Laboratory data

In the laboratory, TmS (Fm-3m, 8 atoms per cell) shows a unit cell volume of 159 Å³. According to lab measurements, UPb3 (Pm-3m, Z = 1) has a unit cell volume of 110 Å³. In the laboratory, TiAs (β, anti-NiAs type, P63/mmc, Z = 2, 298 K) shows a unit cell volume of 70 Å³. According to lab measurements, Ag (fcc, Fm-3m, 4 atoms per cell, 298 K) has a unit cell volume of 68 Å³. In the laboratory, Mn2TiO4 (spinel, Fd-3m, 56 atoms per cell) shows a unit cell volume of 656 Å³. In the laboratory, C7H9ClN3O3 (P-1, 46 atoms per cell, 100 K, diffraction) shows a unit cell volume of 461 Å³. According to lab measurements, NaScP2O7 (P21/c, 44 atoms per cell, 293 K, diffraction) has a unit cell volume of 576 Å³. According to lab measurements, CaFe2Ge2 (I4/mmm, Z = 2, 298 K, powder XRD) has a unit cell volume of 171 Å³. In the laboratory, Pb5S2I6 (C2/m, Z = 2, diffraction) shows a unit cell volume of 917 Å³. According to lab measurements, Al2ZnTe4 (I-4, 14 atoms per cell, experimental value quoted from Hahn et al.) has a unit cell volume of 424 Å³. According to lab measurements, Na2AgAs (C2221, 16 atoms per cell, diffraction) has a unit cell volume of 362 Å³. According to lab measurements, ZrSb2 (Pnnm, 24 atoms per cell, diffraction) has a unit cell volume of 579 Å³. According to lab measurements, Cu (face-centered cubic, Fm-3m, 4 atoms per cell, 293 K, printed as angstrom, possibly old kX scale) has a unit cell volume of 47 Å³. According to lab measurements, Eu3Os4Ge13 (Pr3Rh4Sn13 type, Pm-3n, 40 atoms per cell) has a unit cell volume of 742 Å³. According to lab measurements, ThMn2Si2 (I4/mmm, Z = 2, diffraction) has a unit cell volume of 170 Å³. In the laboratory, TiBe2 (cubic Laves phase, Fd-3m, 24 atoms per cell, at low temperature) shows a unit cell volume of 269 Å³.